DFT results

When FeIr3 in I4/mmm is calculated with DFT-HSE06, the average volume per atom is 13.8 A^3/atom.
We ran DFT-PBEsol on Sr2C3 in Pnnm and found that its average volume per atom is 19.5 A^3/atom.
We ran DFT-HSE06 on YPd4Cu2Si in R-3m (+0.75% biaxial strain in the (0001) plane) and found that its average volume per atom is 15.4 A^3/atom.
When orthorhombic LaMn2NTe2 in No. 44 is calculated with DFT-r2SCAN, the average volume per atom is 25.3 A^3/atom.
We ran DFT-PBEsol on monoclinic HfSnSi2CGe3 in No. 8 and found that its average volume per atom is 19.6 A^3/atom.
When H4GeNCl3 in R3 is calculated with rVV10 (remark: doubtful: it relaxed to a cell whose proportions differ from the given one's by over 8%), the average volume per atom is 17.2 A^3/atom.
When tetragonal Ag2ZnSiS4 in No. 82 is calculated with DFT-PBEsol, the average volume per atom is 20.2 A^3/atom.
We ran r2SCAN+rVV10 on orthorhombic NbV2P in No. 63 and found that its average volume per atom is 13.9 A^3/atom.
When orthorhombic Ca5Al in No. 65 is calculated with DFT-r2SCAN, the average volume per atom is 35.2 A^3/atom.
When tetragonal Mo3V2 in No. 123 is calculated with DFT-r2SCAN, the average volume per atom is 14.6 A^3/atom.
In the lab, TeO3 (R-3c) shows a volume of 11.27 Å³/atom (diffraction). When TeO3 in R-3c is calculated with DFT-r2SCAN, the average volume per atom is 11.5 A^3/atom.
When orthorhombic BaCaHgF6 in No. 44 is calculated with DFT-PBEsol, the average volume per atom is 15.5 A^3/atom.
When rhombohedral CdHf(BO3)2 in No. 148 is calculated with DFT-r2SCAN, the average volume per atom is 10.9 A^3/atom.
When triclinic NbS2Br2 in No. 2 is calculated with r2SCAN+rVV10, the average volume per atom is 24.5 A^3/atom.
When orthorhombic KCN in No. 59 is calculated with DFT-PBEsol, the average volume per atom is 22.2 A^3/atom.
We ran DFT (LDA) on orthorhombic InAlP2 in No. 25 and found that its average volume per atom is 22.3 A^3/atom.
We ran DFT-r2SCAN on MoMn2B4 in Immm and found that its average volume per atom is 8.6 A^3/atom.
We ran DFT-PBEsol on tetragonal Ag2GaSn in No. 123 and found that its average volume per atom is 18.8 A^3/atom.
We ran r2SCAN+U on monoclinic Ag2Ni3Mn3FePt(AsO4)2(PO4)4 in No. 3 and found that its average volume per atom is 11.4 A^3/atom.
When a random alloy of AlPAs (As fraction 0.108) in No. 216 is calculated with DFT-r2SCAN, the average volume per atom is 20.8 A^3/atom.
We ran r2SCAN+rVV10 on trigonal WI6 in No. 162 and found that its average volume per atom is 36.4 A^3/atom.
When monoclinic Eu2Fe2Ge2C in No. 12 is calculated with DFT-r2SCAN, the average volume per atom is 18.1 A^3/atom.
When hexagonal LaFe2Al9 in No. 191 is calculated with DFT-r2SCAN, the average volume per atom is 17.3 A^3/atom.
We ran r2SCAN+U on triclinic MgNiAs2O6 in No. 1 and found that its average volume per atom is 12.2 A^3/atom.
When trigonal HfSn2O6 in No. 162 is calculated with PET-MAD-S 1.6+D3(BJ) (machine-learned potential), the average volume per atom is 12.0 A^3/atom.
We ran CHGNet 0.3.0 (machine-learned potential) on tetragonal MnGaGe in No. 129 ((001)-plane biaxial strain: +1.2%) (remark: doubtful: it relaxed to a cell whose proportions differ from the given one's by over 8%) and found that its average volume per atom is 15.8 A^3/atom.
We ran DFT-PBEsol on ZrNb5C5 in C2/m and found that its average volume per atom is 12.2 A^3/atom.
We ran DFT-r2SCAN on Ti3Se in I-4 and found that its average volume per atom is 16.2 A^3/atom.
We ran DFT-r2SCAN on tetragonal BaZnTi2N4 in No. 129 and found that its average volume per atom is 14.0 A^3/atom.
We ran r2SCAN+U on rhombohedral PuTa6Cl18 in No. 148 and found that its average volume per atom is 26.6 A^3/atom.
When LiSr4B3N6 (Im-3m) is measured, the volume is 14.80 Å³/atom (diffraction). When LiSr4B3N6 in Im-3m is calculated with DFT-r2SCAN, the average volume per atom is 14.7 A^3/atom.
We ran DFT-r2SCAN on RuAg2O2F4 in C2/m (-1% biaxial strain in the (010) plane) and found that its average volume per atom is 14.4 A^3/atom.